Calculated properties

Y4SnPS2 in P2/m
functional: r2SCAN
plasma frequency: 3.66 eV
rms Fermi velocity: 6.62 ×10⁵ m/s
resistivity times mean free path: 24.9 ×10⁻¹⁶ Ω m²
lowest plasma frequency: 3.60 eV
highest plasma frequency: 3.75 eV
resistivity times mean free path along best axis: 24.2 ×10⁻¹⁶ Ω m²

ferroelectric orthorhombic zirconia, Cu(Zr) defect
functional: DD-RSH-CAM
remark: further charges may be stable
transition level above valence band (+1/0): 1.76 eV
transition level below conduction band (+1/0): 4.68 eV
transition level above valence band (0/-2): 1.79 eV
transition level below conduction band (0/-2): 4.65 eV

BaO₈Os₂ in C2/m
functional: r2SCAN
mean spins with what they induce (Os): 0.90 μB

ZnSnAsP in I212121, holes
functional: r²SCAN+SOC
remark: The undoped crystal's own electrons and holes change the coefficient by 10 μV/K or more up to 10¹⁸ per cm³ at 900 K, and the second set's often at heavier doping and lower temperature too. Those values hang on the gap, and on giving electrons and holes the same relaxation time. r2SCAN usually makes a gap too narrow. HSE06 gives these bands a gap of 1.13 eV
Seebeck coefficient at 900 K (doping 1e+18 per cm³): 476 μV/K
Seebeck coefficient at 900 K (doping 1e+19 per cm³): 451 μV/K
Seebeck coefficient at 900 K (doping 1e+20 per cm³): 265 μV/K
Seebeck coefficient at 900 K (doping 1e+21 per cm³): 111 μV/K

Al₆AsP₂Sb₃ in P3m1, +1.5% biaxial strain parallel to (11-20)
functional: HSE06
calculated smallest direct gap: 0.809 eV
energy relative to the unstrained cell: 5.176 meV/atom
mean in-plane stress, positive in tension: 2.089 GPa

WP₂ (tungsten diphosphide) in Cmc2₁, -1% biaxial strain parallel to (100)
functional: HSE06
volume: 14.3 Å³/atom
lab value: unstrained WP2 (Cmc21): volume 14.64 Å³/atom (diffraction)

MnP-type palladium monosilicide
functional: PBEsol
formation energy: -0.63 eV/atom
lab value: formation enthalpy -57.7 kJ/mol, or -0.299 eV/atom (298 K)

AlPtTa in I4mm
functional: r2SCAN
nearest neighbours (Pt–Al): 2.61 Å
nearest neighbours (Ta–Al): 2.80 Å

CaO₄SiZn in Pnma
functional: HSEsol
calculated band gap: 5.12 eV

(0 0 1) Co₃Ga₄ surface in I-4m2
functional: RPBE
adsorption energy of H by RPBE: -0.37 eV

FLiNaNiO₄P in P2₁/c
functional: r²SCAN+U
shear modulus: 49.3 GPa
Young's modulus: 126 GPa
Poisson ratio: 0.28
density: 3.54 g/cm³
hydrostatic bulk modulus: 95.8 GPa
universal anisotropy index: 0.12

Cu₂F₉K₃Pd in P4/mmm
functional: r2SCAN
nearest neighbours (Cu–F): 1.88 Å
nearest neighbours (Pd–F): 2.09 Å
nearest neighbours (K–F): 2.81 Å